The electron affinity is 0.62 eV for lithium, 0.14 eV for barium, 1.23 eV for germanium, 0.13 eV for terbium, 0.12 eV for europium, 0.24 eV for lutetium, 0.92 eV for niobium, 0.060 eV for rhenium, 1.05 eV for ruthenium and 1.26 eV for carbon.